When lakargiite (CaZrO3) is calculated with r2SCANh, the polycrystalline shear modulus G is 96.1 GPa, the isotropic Young's modulus is 242 GPa, the ν (polycrystalline) is 0.259, the elastic stiffness c11 is 318 GPa, the elastic stiffness c12 is 92.9 GPa and the elastic stiffness c13 is 121 GPa. Experiment gives CaZrO3 (Pnma) a Young's modulus of 180 GPa (ceramic).

We ran PBE+U on Mn7SiO12 (space group #142) and found that its polycrystalline shear modulus G is 47.1 GPa, its isotropic Young's modulus is 128 GPa, its ν (polycrystalline) is 0.360, its elastic stiffness c11 is 237 GPa, its elastic stiffness c12 is 103 GPa and its elastic stiffness c13 is 108 GPa.

When tetragonal Mo2N is calculated with DFT (PBEsol), the polycrystalline shear modulus G is 106 GPa, the isotropic Young's modulus is 287 GPa, the ν (polycrystalline) is 0.352, the elastic stiffness c11 is 604 GPa, the elastic stiffness c12 is 147 GPa and the elastic stiffness c13 is 248 GPa. Experimentally, Mo2N (fcc, Fm-3m) has a Young's modulus of 401 GPa (film, nanoindentation).

When galaxite (MnAl2O4) is calculated with r2SCAN0, the polycrystalline shear modulus G is 88.9 GPa, the isotropic Young's modulus is 234 GPa, the ν (polycrystalline) is 0.317, the elastic stiffness c11 is 289 GPa, the elastic stiffness c12 is 175 GPa and the elastic stiffness c13 is 175 GPa. In experiments on it, the shear modulus is 88.7 GPa (single crystal, Brillouin scattering), the C11 is 271.3 GPa (single crystal, Brillouin scattering) and the C12 is 164.8 GPa (single crystal, Brillouin scattering).

When rock-salt LiH is calculated with AM05, the polycrystalline shear modulus G is 43.3 GPa, the isotropic Young's modulus is 92.0 GPa, the ν (polycrystalline) is 0.0619, the elastic stiffness c11 is 86.1 GPa, the elastic stiffness c12 is 9.5 GPa and the elastic stiffness c13 is 9.5 GPa. Experiment gives it a shear modulus of 35.9 GPa (polycrystal, 298 K, 6Li isotope, ultrasound), a Young's modulus of 77.6 GPa (polycrystal, 298 K, 7Li isotope, ultrasound), a Poisson's ratio of 0.089 (powder, ultrasonic pulse-echo), a C11 of 67.2 GPa (single crystal, 298 K, 7Li isotope, adiabatic) and a C12 of 15 GPa (single crystal, ultrasonic).

When Bi2Ga4O9 (space group #55) is calculated with optB88-vdW, the polycrystalline shear modulus G is 51.0 GPa, the isotropic Young's modulus is 129 GPa, the ν (polycrystalline) is 0.267, the elastic stiffness c11 is 123 GPa, the elastic stiffness c12 is 70.0 GPa and the elastic stiffness c13 is 54.8 GPa.

When C49 ZrSi2 is calculated with HSE06 hybrid DFT (remark: perhaps far from converged in the k-mesh), the polycrystalline shear modulus G is 106 GPa, the isotropic Young's modulus is 252 GPa, the ν (polycrystalline) is 0.192, the elastic stiffness c11 is 256 GPa, the elastic stiffness c12 is 81.5 GPa and the elastic stiffness c13 is 93.3 GPa. Experimentally, it has a Young's modulus of 234.8 GPa (ceramic, 293 K, hot pressed, grain size 20-30 um) and a Poisson's ratio of 0.22.